Calculated properties

BaCu2SSe [P4/nmm] by r2SCAN meta-GGA -> E_f -1.06 eV atom⁻¹
Cu2LiZn [Fm-3m] by GGA-PBEsol -> E_f -0.09 eV atom⁻¹
O21P6SiTh2 [P-1] by r2SCAN meta-GGA -> E_f -2.79 eV atom⁻¹
CdCrNiO4 [Imma] by r2SCAN+U -> E_f -1.61 eV atom⁻¹
CuK2Mn3P3 [P4/nmm] by r2SCAN meta-GGA -> E_f -0.57 eV atom⁻¹
IOSc [Pmmn] by r2SCAN meta-GGA -> E_f -2.79 eV atom⁻¹
FeHf6In2 [P-62m] by r2SCAN meta-GGA -> E_f -0.19 eV atom⁻¹
HfTiSi [R3m] by GGA-PBEsol -> E_f -0.23 eV atom⁻¹
As2HNa5 [Amm2] by r2SCAN meta-GGA -> E_f -0.44 eV atom⁻¹
LuRbTe2 [R-3m] by DFT-LDA (remark: doubtful: it includes the strain energy of another functional's geometry) -> E_f -1.32 eV atom⁻¹
cubic CdIn2S4 by r2SCAN+rVV10 -> E_f -0.82 eV atom⁻¹
AlBGa2N4 [P-42m] by GGA-PBEsol -> E_f -0.82 eV atom⁻¹
Rb3ScNb2O8 [P-3m1] by r2SCAN+rVV10 -> E_f -2.84 eV atom⁻¹
AgS2Y [P3m1] by r2SCAN meta-GGA -> E_f -1.56 eV atom⁻¹
Na2O4Os [Cmmm] by r2SCAN meta-GGA -> E_f -1.47 eV atom⁻¹
FePrSi2 [P21/m] by r2SCAN meta-GGA -> E_f -0.58 eV atom⁻¹
C4NbTa2Ti [Cmmm] by GGA-PBEsol (remark: doubtful: it includes the strain energy of another functional's geometry) -> E_f -0.76 eV atom⁻¹
AgBi2NaRh2 [P-3m1] by r2SCAN+rVV10 -> E_f -0.15 eV atom⁻¹
Hg7K2 [P-3m1] by r2SCAN meta-GGA -> E_f -0.25 eV atom⁻¹
K2Na2O5Te [C2] by r2SCAN+rVV10 -> E_f -1.66 eV atom⁻¹
Zr2NbSb [I-42m] by r2SCAN meta-GGA -> E_f -0.43 eV atom⁻¹
K3P5Ru4 [C2/m] by r2SCAN+rVV10 -> E_f -0.65 eV atom⁻¹
Cu3LiS2 [Ibam] by r2SCANh -> E_f -0.56 eV atom⁻¹
C4N4Se [Cmcm] by r2SCAN+rVV10 -> E_f 0.54 eV atom⁻¹
BaFe8La [P4/mmm] by r2SCAN meta-GGA -> E_f 0.43 eV atom⁻¹
AgPdSn2 [P-3m1] by r2SCAN meta-GGA -> E_f -0.21 eV atom⁻¹
Cd2KSb3Zn2 [P63/mmc] by r2SCAN+rVV10 -> E_f -0.20 eV atom⁻¹
NiTi2 [P-3m1] by r2SCAN meta-GGA -> E_f -0.06 eV atom⁻¹; vs experimental value: NiTi2 (Fd-3m): formation enthalpy = -20 kcal/mol (298 K)
Mn2O4Sr [R-3m] by r2SCAN+U+rVV10 -> E_f -2.30 eV atom⁻¹
AuCl4Cu [C2/c] by rev-vdW-DF2 -> E_f -0.53 eV atom⁻¹
O14Rb3V5 [P31m] by r2SCAN meta-GGA -> E_f -2.52 eV atom⁻¹
Si2Sr [R-3m] by GGA-PBEsol -> E_f -0.36 eV atom⁻¹; vs experimental value: Si2Sr (I41/amd): formation enthalpy = -120.9 kJ/mol (298 K, Knudsen effusion mass spectrometry and weight loss)